{"formula": "Zr3C2Bi", "sg": "P6_3/mmc", "xc": "r2SCAN meta-GGA", "second-order elastic constant C11 [GPa]": 269, "second-order elastic constant C12 [GPa]": 102, "second-order elastic constant C13 [GPa]": 86.8, "second-order elastic constant C33 [GPa]": 241, "second-order elastic constant C44 [GPa]": 83.0}
{"formula": "Mg3CdTeS3", "sg": "R3m", "case": "-0.5% uniaxial strain along [11-20]", "xc": "SCAN+rVV10", "calculated bandgap energy [eV]": 1.99}
{"formula": "LiNpHfS4", "sg": "Imma", "xc": "HSE06 hybrid DFT", "calculated lowest direct bandgap [eV]": 0.60}
{"formula": "Bi2Se2BrCl", "sg": "Pm", "xc": "r²SCAN+D3(BJ)", "a-axis lattice constant [Å]": 6.254, "b-axis lattice constant [Å]": 4.121, "c [Å]": 7.233, "density [g/cc]": 6.157, "average nearest-neighbor distance ⟨d_NN⟩ [Å]": 2.881, "average distance from Cl to its 3 nearest neighbors [Å]": 2.957}
{"formula": "MgC2", "sg": "P42/mnm", "xc": "r2SCAN meta-GGA", "second-order elastic constant C11 [GPa]": 136, "second-order elastic constant C12 [GPa]": 118, "second-order elastic constant C13 [GPa]": 38.7, "second-order elastic constant C33 [GPa]": 115, "second-order elastic constant C44 [GPa]": 16.5, "second-order elastic constant C66 [GPa]": 101}
{"formula": "GaAl3N4 (gallium aluminum nitride)", "sg": "P3m1", "case": "-0.75% [0001] uniaxial strain", "xc": "PBEsol+D3", "calculated bandgap energy [eV]": 3.53, "observed": "Al0.75Ga0.25N (alloy, wurtzite, P63mc): band gap = 5.25 eV (film, 300 K, deep-UV photoluminescence)"}
{"formula": "SrZn2Al6 intermetallic", "sg": "P4/mmm", "xc": "r2SCAN meta-GGA", "average Bader charge of Sr [e]": 1.32, "average Bader charge of Zn [e]": -1.10, "average Bader charge of Al [e]": 0.15}
{"formula": "Ba5OSe4", "sg": "I4", "case": "free holes", "xc": "HSE06+SOC", "Seebeck coefficient α for a doping density of 1e+18/cm³ at room temperature [uV/K]": 528, "Seebeck coefficient α for a doping density of 1e+19/cm³ at room temperature [uV/K]": 335, "Seebeck coefficient α for a doping density of 1e+20/cm³ at room temperature [uV/K]": 173, "Seebeck coefficient α for a doping density of 1e+21/cm³ at room temperature [uV/K]": 73}